DFT results

Q: What does TASK give for ordered Ba₀.₅Sr₀.₅O₂ (space group No. 12)?
A: The theoretical direct band gap is 4.146 eV.

Q: What does TASK give for wurtzite beryllium oxide ([11-20]–[1-100] shear strain: +3.6%)?
A: The theoretical direct band gap is 9.908 eV.
When unstrained BeO (P63mc) is measured, the band gap is 10.6 eV.

Q: What does BLYP give for calcium magnesium oxide (space group No. 59) (+2.4% (001) biaxial strain)?
A: The theoretical direct band gap is 3.878 eV.

Q: What does revPBE0 give for Bi₂SnMg (space group No. 122) (6 GPa)?
A: The theoretical direct band gap is 0.861 eV.

Task: estimate the DFT (PBEsol) result for PbAgNaSe₂ (space group No. 13).
Answer: theoretical direct band gap 1.537 eV

Q: What does hybrid DFT (HSE06) give for Mg2Pb2SnSe5 (space group I4/mmm) (at 4 GPa)?
A: The theoretical direct band gap is 0.320 eV.

Task: estimate the HSE06@PBE result for yttrium tantalate (space group No. 115) (2.5 GPa).
Answer: theoretical direct band gap 4.784 eV
In the lab, YTaO4 (C2/c) at ambient pressure shows a band gap of 5.0 eV (transmittance).

Q: What does DFT (r2SCAN) give for SnTiO₄ (space group No. 19)?
A: The theoretical direct band gap is 3.126 eV.

Task: estimate the TASK result for Al₂GaN₃ (space group No. 156) (uniaxial ε_[0001] = -3%, ε_⊥ = 0).
Answer: theoretical direct band gap 4.626 eV
Experimentally, Al2GaN3 (alloy, P63mc) has a band gap of 4.87 eV (film, optical transmittance and reflectance).

Task: estimate the DFT (PBEsol) result for GaCuAg₂F₆ (space group No. 12).
Answer: theoretical direct band gap 1.203 eV

Task: estimate the GW (G0W0@r2SCAN) result for PbSbAsO₆ (space group No. 149) (cell parameters taken from BaSbAsO₆).
Answer: theoretical direct band gap 4.900 eV

Q: What does B3LYP give for ordered Mg₀.₅Cd₀.₅Se (space group No. 160) (uniaxial ε_[0001] = -3.6%, ε_⊥ = 0)?
A: The theoretical direct band gap is 2.721 eV.

Q: What does HISS give for TiCs₂F₄Cl₂ (space group No. 12) (2 GPa)?
A: The theoretical direct band gap is 5.603 eV.

Task: estimate the DFT (r2SCAN) result for In3Ga2P3As2 (space group Imm2) (+2% biaxial strain in the (001) plane).
Answer: theoretical direct band gap 0.718 eV

Task: estimate the hybrid DFT (HSE06) result for Ag2ZnGeS4 (space group Pc).
Answer: theoretical direct band gap 2.287 eV and directional harmonic mean hole mass ⟨1/m_h*⟩⁻¹ 0.547 m₀
In experiments on Ag2ZnGeS4 (tetragonal, I-42m), the band gap is 2.5 eV.

Task: estimate the DFT (LDA) result for cadmium sulfide (space group No. 136).
Answer: theoretical direct band gap 0.947 eV
When CdS (greenockite, P63mc) is measured, the band gap is 2.4 eV.

Q: What does hybrid DFT (HSE06) give for MgPb₃Se₄ (space group No. 166)?
A: The theoretical direct band gap is 0.818 eV.

Task: estimate the DFT (r2SCAN) result for aluminum nitride (space group No. 216) (-3% (001) biaxial strain).
Answer: theoretical direct band gap 5.078 eV
As measured, AlN (F-43m) has a smallest direct gap of 5.93 eV (film, spectroscopic ellipsometry).

Q: What does MGGAC give for Zn₄BeS₄Te (space group No. 160) (uniaxial [11-20] strain of -1.2%)?
A: The theoretical direct band gap is 1.203 eV.

Task: estimate the evGW@r2SCAN result for Ta₂AlLaO₈ (space group No. 65).
Answer: theoretical direct band gap 5.130 eV

Task: estimate the DD-r2SCANH result for zinc-blende magnesium selenide (space group No. 216) (-0.8% (001) biaxial strain).
Answer: theoretical direct band gap 4.478 eV
When unstrained MgSe (zincblende, F-43m) is measured, the band gap is 4.0 eV.

Q: What does r2SCAN0 give for carbon diselenide (space group No. 136) (3 GPa)?
A: The theoretical direct band gap is 3.304 eV.

Task: estimate the hybrid DFT (HSE06) result for In₂YCsI₄Br₂ (space group No. 1) (uniaxial ε_[001] = +2%, ε_⊥ = 0).
Answer: theoretical direct band gap 3.167 eV

Q: What does optPBE-vdW give for B1 magnesium oxide (uniaxial [111] strain of +2.25%)?
A: The theoretical direct band gap is 4.500 eV.
When unstrained MgO (Fm-3m) is measured, the band gap is 7.6 eV.